Simulation summary

AlPt$_6$Zn (P4/mmm); r2SCAN; plasma frequency: 5.65 eV; Fermi velocity v$_F$ (rms): 4.91 ×10⁵ m/s; ρλ: 8.32 ×10⁻¹⁶ Ω m²; plasma frequency along the direction where it is lowest: 5.52 eV; largest principal value of ω$_p$: 5.72 eV; ρ × λ (best axis): 8.05 ×10⁻¹⁶ Ω m²
AgAu$_2$Mg$_3$Sc$_2$ (P$\bar{4}$m2); r2SCAN; average Bader charge of Sc: 1.50 e; average Bader charge of Mg: 1.38 e; average Bader charge of Ag: -1.19 e; average Bader charge of Au: -2.99 e
KCaCl3 (Cmcm); r²SCAN+rVV10 shifted to the HSE06 gap; refractive index for 589 nm light polarised parallel to the a-axis: 1.67; refractive index at 589 nm for light polarized along b: 1.66; refractive index for 589 nm light polarised parallel to the c-axis: 1.66 [experiment: KCaCl3 (chlorocalcite, Pnma): refractive index = 1.568 (at 589 nm, mean index, very low birefringence)]
AuBaGe (P6$_3$/mmc); PBEsol; electronic DOS in a window of about ±0.2 eV centered on the Fermi energy: 0.833 states/eV per atom; direction-averaged Drude plasma frequency: 4.304 eV; Drude plasma frequency for light polarized in the basal plane: 5.128 eV; intraband plasma energy for polarisation parallel to the c axis: 1.727 eV; ⟨ρλ⟩ (orientational average): 15.18 10⁻¹⁶ Ω m²; product of resistivity and electron mean free path in the ab plane: 11.22 10⁻¹⁶ Ω m²
AgLa$_2$ScSe$_5$ (Cmc2$_1$); r²SCAN+rVV10; n(Ag 4d) per atom summed over filled states: 9.7; mean energy of the filled silver 4d states measured from the valence band edge: -4.22 eV; n(La 5d) per atom summed over filled states: 1.8; n(La 4f) per atom summed over filled states: 0.2; mean energy of the filled lanthanum 4f states measured from the valence band edge: -2.19 eV; n(Sc 3d) per atom summed over filled states: 1.6
AlI$_3$Rb (10$\bar{1}$) (P2$_1$/c); r²SCAN+rVV10; specific surface energy: 0.16 J/m²
CsNa2LiH4 (Cmcm); r2SCAN; EFG V$_{zz}$ (Cs): 8.86 ×10²¹ V/m²; Cs-site field-gradient asymmetry parameter: 0.05; abs(C$_Q$) for Cs: 0.734 MHz; frequency of the uppermost Cs NQR line: 0.157 MHz; EFG V$_{zz}$ (Na): 0.092 ×10²¹ V/m²; Na-site field-gradient asymmetry parameter: 0.36
As$_2$BiO$_8$Y (101) (I$\bar{4}$m2), terminated by Bi over 2 O, from the bulk band edges; r2SCAN; surface ionisation energy: 6.01 eV
Al$_3$CuLa$_2$ (P6$_3$/mmc); r2SCAN (remark: metallic, and in good metals electrons carry most of the heat); K/G: 1.88; longitudinal sound velocity: 4.75 km s⁻¹; transverse sound velocity: 2.65 km s⁻¹; average sound speed v$_{avg}$: 2.95 km s⁻¹; θ$_{Debye}$: 317 K; minimum lattice thermal conductivity: 0.73 W/m-K
HI$_2$Pu (R3m); r²SCAN+rVV10; effective mass of electrons: 9.80 m0
YAl3N4 (Cm), interstitial Ni; HSE06 (remark: further charges may be stable); (2+/+) level relative to the valence band maximum: 1.15 eV; (2+/+) level's depth below the conduction band minimum: 2.59 eV; (+/0) level relative to the valence band maximum: 1.98 eV; (+/0) level's depth below the conduction band minimum: 1.76 eV
Al$_4$C$_2$Mn$_3$Si$_2$ (C2/c); r2SCAN; mean atomic volume: 12.6 Å³ per atom
cubic HfO$_3$Sr (Pm$\bar{3}$m); r2SCAN; wavenumber shift per unit pressure of the highest-lying mode: 7.8 cm-1/GPa; mode gamma of the highest-energy phonon: 2.30; smallest Gruneisen parameter of phonon modes at 50 cm-1 and above: -2.8; bulk modulus (K): 174 GPa
Rb4NaGeO3(NH)(NH2) (P-1), gap: HSE06, wavelength: 589, thickness: 500; an independent-particle absorption spectrum (r²SCAN, shifted to HSE06's gap); theoretical offset of the absorption edge above E$_g$: 0.54 eV; optical constant n at 589 nm: 1.68; birefringence at 589 nm: 0.041
CrCsF$_6$Sn (Cm); r²SCAN+U; effective mass of electrons: 6.30 m0
H$_6$Mg$_2$Sr (P4/mmm), P = 4 GPa; HSE06 (remark: without LO-TO splitting); ω$_{max}$(Γ): 1968 cm⁻¹
CaMg6NiO8 (P4/mmm); r²SCAN+U; energy above hull (E$_{hull}$): 79 meV per atom; calculated density: 3.88 g cm⁻³
Cl$_3$Y$_2$ (C2/m); r²SCAN+rVV10 shifted to the HSE06 gap; theoretical blueshift of the absorption onset from the bandgap: 0.12 eV; lowest photon energy with direct absorption coefficient α$_{dir}$ ≥ 10 μm⁻¹: 1.42 eV; linear absorption coefficient (direct transitions, 589 nm): 19 per μm; photovoltaic efficiency limit of a 0.5 μm film from direct optical transitions: 29.7 %
film of crystalline W$_3$Sc on amorphous HfSiO$_4$, interfacial oxygen 4.5 nm⁻²; r2SCAN (remark: a learned potential made the glass); work function of the metal surface exposed by separating the interface: 3.657 eV; rigid work of separation: 2.008 J/m²
Y3ONTe2 (Pnma); r2SCAN; EFG V$_{zz}$ (O): -0.64 ×10²¹ V/m²; O-site field-gradient asymmetry parameter: 0.98; abs(C$_Q$) for O: 0.393 MHz; frequency of the uppermost O NQR line: 0.104 MHz; EFG V$_{zz}$ (N): -1.44 ×10²¹ V/m²; N-site field-gradient asymmetry parameter: 0.22
pyrite-type As$_2$Si; r²SCAN0; a: 6.000 Å [experiment: a = 6.023 Å (diffraction)]
O$_4$Rb$_2$SbTl (I$\bar{4}$); r²SCAN shifted to the HSE06 gap; refractive index at 589 nm (E ⊥ c): 1.94; refractive index for 589 nm light polarised parallel to the c-axis: 1.88
Ag$_2$F(10$\bar{1}$0)/MgSb$_2$O$_6$(001) stack; r²SCAN+rVV10 (remark: this method failed a lab check: work of separation); work of separation W$_{sep}$: 1.43 J/m²
Co$_3$Hf$_2$Ru (R$\bar{3}$m); r2SCAN; CIELAB lightness: 82; a* (CIELAB colour): -1; CIELAB b*: -1; colour coordinate C* (CIELAB): 1